DFT results

Q: What does DFT-r2SCAN give for tetragonal BaLa2Ti2O7 [No. 139] (remark: the magnetic order is undecided)?
A: The largest atom-resolved magnetic moment is 0.49 μB, the net magnetization is 0.00 T, the magnitude of the spin polarisation P at the Fermi energy is 0.0 % and the magnetic energy difference ΔE = E_other − EFM (lowest-energy other order) is -1 meV per magnetic atom.

Q: What does DFT-r2SCAN give for cubic sodium auride [No. 221]?
A: The mean atomic volume is 20.7 A^3/atom.

Task: estimate the r²SCAN+rVV10 result for monoclinic strontium diiodide [No. 12].
Answer: formation enthalpy -1.90 eV/atom
In experiments on SrI2 (Pbca), the formation enthalpy is -562 kJ/mol (quoted from a thermochemical compilation).

Task: estimate the rigid-ion Morse (force field) result for cassiterite (tin(IV) oxide) (-1% uniaxial deformation along [001]).
Answer: lowest q = 0 optical phonon frequency ν_opt (minus sign if imaginary) 170.6 cm⁻¹

Q: What does r²SCAN+rVV10 give for tetragonal Cs3PtH3 [No. 123]?
A: The ρ_calc is 5.25 g/cm^3, the formation energy with respect to competing phases is 24 meV/atom and the cohesion energy is 2.56 eV/atom.

Task: estimate the PBEsol with the coupling to phonons result for cubic LiScAl6 [No. 225].
Answer: Sommerfeld coefficient 8.26 mJ/(mol K²)

Q: What does MACE-MPA-0 (machine-learned potential) give for tetragonal boron thiophosphate [No. 82]?
A: The elastic stiffness coefficient c44 is 28.87 GPa, the Poisson's ratio from the Hill-averaged bulk and shear moduli is 0.243, the longitudinal wave velocity of the polycrystalline aggregate is 5.154 km s⁻¹, the transverse sound velocity vt of the polycrystalline aggregate is 3.003 km s⁻¹ and the Debye temperature derived from elastic moduli is 368.6 K.

Task: estimate the DFT-PBEsol result for B2 YZn [Pm-3m] (remark: without LO-TO splitting).
Answer: top zone-centre optical mode 148 cm⁻¹

Task: estimate the r²SCAN+rVV10 result for hexagonal Cr4C2SCl2 [No. 194].
Answer: mean atomic volume 13.2 A^3/atom

Task: estimate the DFT-r2SCAN result for tetragonal CsCoFeO4 [No. 82].
Answer: ρ_calc 3.76 g/cm^3, formation energy with respect to competing phases 28 meV/atom and cohesion energy 4.58 eV/atom

Q: What does mBJ give for ceria (CeO2) [Fm-3m] (+1.5% biaxial strain in the (001) plane)?
A: The hole eff. mass (directional harmonic avg.) is 1.658 m₀.

Task: estimate the GLLB-SC result for a (11-20) slab of beta-potassium bismuth disulfide (8.3-Å-thick slab).
Answer: theoretical smallest valence-to-conduction band gap at the same k-point 3.753 eV
In experiments on bulk KBiS2 (alloy, Fm-3m), the band gap is 1.23 eV (diffuse reflectance).

Task: estimate the r²SCAN+rVV10 result for Tl2BaSe2 [R-3m].
Answer: ρ_calc 7.02 g/cm^3, formation energy with respect to competing phases 7 meV/atom and cohesion energy 3.68 eV/atom

Q: What does DFT-PBEsol give for cubic perovskite cesium cadmium tribromide?
A: The lowest q = 0 optical phonon frequency ν_opt (minus sign if imaginary) is 33.14 cm⁻¹.

Q: What does DFT-r2SCAN give for CoHg2 [P4/mmm]?
A: The ρ_calc is 12.66 g/cm^3, the cohesion energy is 1.62 eV/atom and the D(EF) is 0.372 per eV per atom.

Task: estimate the DFT-r2SCAN result for trigonal CaPd2H2 [No. 164].
Answer: ρ_calc 6.77 g/cm^3, formation energy with respect to competing phases 309 meV/atom, cohesion energy 3.25 eV/atom and D(EF) 0.20 per eV per atom